## BaLa₂In₂S₇ (space group Pbam)
HSE results
electronic part of the relative permittivity (ε_el): 6.06
index of refraction: 2.46
birefringence: 0.028
sub-bandgap reflectance: 0.178
electronic contribution to the polarizability: 44.8 Å³ per formula unit

## spinel MnIn₂O₄
HSE results
electronic part of the relative permittivity (ε_el): 3.88
index of refraction: 1.97
birefringence: 0.000
sub-bandgap reflectance: 0.107
electronic contribution to the polarizability: 10.8 Å³ per formula unit

## calciotantite (CaTa₄O₁₁)
GGA-PBEsol results
electronic part of the relative permittivity (ε_el): 5.18

## Ti₂Ni₂GaSb (space group I4̄2d)
HSE results
electronic part of the relative permittivity (ε_el): 20.6
index of refraction: 4.54
birefringence: 0.008
sub-bandgap reflectance: 0.408
electronic contribution to the polarizability: 20.0 Å³ per formula unit

## trirutile iron(III) tellurate
HSE results
electronic part of the relative permittivity (ε_el): 4.94
index of refraction: 2.22
birefringence: 0.140
sub-bandgap reflectance: 0.144
electronic contribution to the polarizability: 13.2 Å³ per formula unit

## Bi₄TeS₅ (space group C2/m)
r²SCAN results
electronic part of the relative permittivity (ε_el): 17.46

## gadolinium zirconate pyrochlore
HSE06, on the structure from r2SCAN results
electronic part of the relative permittivity (ε_el): 4.19

## Ba₂NbSbO₆ (space group Pmmn)
HSE results
electronic part of the relative permittivity (ε_el): 4.47
index of refraction: 2.11
birefringence: 0.208
sub-bandgap reflectance: 0.128
electronic contribution to the polarizability: 20.8 Å³ per formula unit

## ThCN (space group C2/m)
r²SCAN results
electronic part of the relative permittivity (ε_el): 6.55
ionic contribution to the dielectric constant: 12.9
index of refraction: 2.56
birefringence: 0.140
sub-bandgap reflectance: 0.192
electronic contribution to the polarizability: 7.89 Å³ per formula unit

## Al2TeSe2 (space group I41md)
HSE results
electronic part of the relative permittivity (ε_el): 5.45
index of refraction: 2.33
birefringence: 0.060
sub-bandgap reflectance: 0.160
electronic contribution to the polarizability: 20.1 Å³ per formula unit

## Ca4Si2O7F2 (space group P21/c)
HSE results
electronic part of the relative permittivity (ε_el): 2.56
index of refraction: 1.60
birefringence: 0.008
sub-bandgap reflectance: 0.053
electronic contribution to the polarizability: 16.6 Å³ per formula unit
expt.: refractive index = 1.595 (cuspidine, at 589 nm, single listed index)

## Zn₂ScAsO₆ (space group C2/c)
r²SCAN results
electronic part of the relative permittivity (ε_el): 4.07
ionic contribution to the dielectric constant: 10.7
index of refraction: 2.02
birefringence: 0.123
sub-bandgap reflectance: 0.114
electronic contribution to the polarizability: 13.3 Å³ per formula unit

## BaY₂Se₄ (space group Cmcm)
r2SCAN and r2SCAN+rVV10 results
electronic part of the relative permittivity (ε_el): 6.26
ionic contribution to the dielectric constant: 9.78
index of refraction: 2.50
birefringence: 0.046
sub-bandgap reflectance: 0.184
electronic contribution to the polarizability: 30.7 Å³ per formula unit

## LuSBr (space group Pmmn)
HSE results
electronic part of the relative permittivity (ε_el): 4.25
index of refraction: 2.06
birefringence: 0.232
sub-bandgap reflectance: 0.120
electronic contribution to the polarizability: 10.3 Å³ per formula unit

## silver aluminum oxide (space group R3m)
r²SCAN results
remark: has imaginary modes
electronic part of the relative permittivity (ε_el): 5.10
index of refraction: 2.26
birefringence: 0.136
sub-bandgap reflectance: 0.149
electronic contribution to the polarizability: 5.91 Å³ per formula unit
largest ω_LO among the polar modes: 788 cm-1

## Li₂CoGeS₄ (space group Pc)
r2SCAN and HSE06 results
electronic part of the relative permittivity (ε_el): 4.70
ionic contribution to the dielectric constant: 2.18
index of refraction: 2.17
birefringence: 0.055
sub-bandgap reflectance: 0.136
electronic contribution to the polarizability: 20.9 Å³ per formula unit

## CoSeO4·H2O (space group C2/c)
r2SCAN+U and HSE06 results
electronic part of the relative permittivity (ε_el): 2.92
ionic contribution to the dielectric constant: 3.54
index of refraction: 1.71
birefringence: 0.098
sub-bandgap reflectance: 0.068
electronic contribution to the polarizability: 8.96 Å³ per formula unit

## ZrP2S7 (space group Fddd)
HSE results
electronic part of the relative permittivity (ε_el): 5.09
index of refraction: 2.26
birefringence: 0.333
sub-bandgap reflectance: 0.149
electronic contribution to the polarizability: 33.0 Å³ per formula unit

## LiSr2SiO4F (space group P21/m)
r²SCAN results
electronic part of the relative permittivity (ε_el): 2.89
ionic contribution to the dielectric constant: 11.9
index of refraction: 1.70
birefringence: 0.035
sub-bandgap reflectance: 0.067
electronic contribution to the polarizability: 10.4 Å³ per formula unit

## AgP₃S₆ (space group P2/c)
r2SCAN and r2SCAN+rVV10 results
remark: has imaginary modes
electronic part of the relative permittivity (ε_el): 6.94
index of refraction: 2.63
birefringence: 0.846
sub-bandgap reflectance: 0.202
electronic contribution to the polarizability: 34.3 Å³ per formula unit
largest ω_LO among the polar modes: 658 cm-1

## BaSbAsO₆ (space group P312)
HSE results
electronic part of the relative permittivity (ε_el): 3.17
index of refraction: 1.78
birefringence: 0.124
sub-bandgap reflectance: 0.079
electronic contribution to the polarizability: 13.3 Å³ per formula unit

## sodium zinc orthosilicate (space group Pna2₁)
HSE results
electronic part of the relative permittivity (ε_el): 2.53
index of refraction: 1.59
birefringence: 0.013
sub-bandgap reflectance: 0.052
electronic contribution to the polarizability: 8.08 Å³ per formula unit

## RbCuO₂ (space group Cmcm)
r²SCAN results
electronic part of the relative permittivity (ε_el): 3.58
ionic contribution to the dielectric constant: 2.56
index of refraction: 1.89
birefringence: 0.851
sub-bandgap reflectance: 0.095
electronic contribution to the polarizability: 8.59 Å³ per formula unit

## ZnIn₂Te₂Se₂ (space group P1)
HSE results
electronic part of the relative permittivity (ε_el): 7.48
index of refraction: 2.73
birefringence: 0.088
sub-bandgap reflectance: 0.216
electronic contribution to the polarizability: 34.4 Å³ per formula unit

## K2MnF6 (space group Fm-3m)
HSE results
electronic part of the relative permittivity (ε_el): 2.13
index of refraction: 1.46
birefringence: 0.000
sub-bandgap reflectance: 0.035
electronic contribution to the polarizability: 8.75 Å³ per formula unit

## Mn₂Mo₃O₈ (space group P6₃mc)
HSE results
electronic part of the relative permittivity (ε_el): 5.86
index of refraction: 2.42
birefringence: 0.487
sub-bandgap reflectance: 0.172
electronic contribution to the polarizability: 22.1 Å³ per formula unit
expt.: electronic permittivity = 4 (single crystal, along c, oscillator fit of polarised infrared reflectivity)

## Mn₃Sb₂O₄I₄ (space group Cmce)
r2SCAN+U+rVV10 and HSE06 results
electronic part of the relative permittivity (ε_el): 4.45
ionic contribution to the dielectric constant: 7.42
index of refraction: 2.11
birefringence: 0.161
sub-bandgap reflectance: 0.127
electronic contribution to the polarizability: 42.3 Å³ per formula unit

## lutetium orthoaluminate (space group Pnma)
r²SCAN results
electronic part of the relative permittivity (ε_el): 3.82
ionic contribution to the dielectric constant: 11.8
index of refraction: 1.96
birefringence: 0.036
sub-bandgap reflectance: 0.105
electronic contribution to the polarizability: 5.74 Å³ per formula unit
expt.: refractive index = 1.94 (298 K, Ce-activated)

## TmN (space group Fm-3m)
r²SCAN results
electronic part of the relative permittivity (ε_el): 9.54
ionic contribution to the dielectric constant: 66.9
index of refraction: 3.09
birefringence: 0.000
sub-bandgap reflectance: 0.261
electronic contribution to the polarizability: 4.83 Å³ per formula unit

## Ca₂InMoO₆ (space group P2₁/c)
HSE results
electronic part of the relative permittivity (ε_el): 4.47
index of refraction: 2.11
birefringence: 0.044
sub-bandgap reflectance: 0.128
electronic contribution to the polarizability: 15.8 Å³ per formula unit

## rhenium ditelluride (space group P1̄)
r2SCAN and r2SCAN+rVV10 results
electronic part of the relative permittivity (ε_el): 14.0
ionic contribution to the dielectric constant: 1.75
index of refraction: 3.74
birefringence: 1.215
sub-bandgap reflectance: 0.334
electronic contribution to the polarizability: 15.1 Å³ per formula unit

## potassium bromate (space group R3m)
r²SCAN results
electronic part of the relative permittivity (ε_el): 2.76
ionic contribution to the dielectric constant: 3.52
index of refraction: 1.66
birefringence: 0.133
sub-bandgap reflectance: 0.062
electronic contribution to the polarizability: 7.46 Å³ per formula unit
expt.: refractive index = 1.678 (trigonal, at 589 nm, in the basal plane)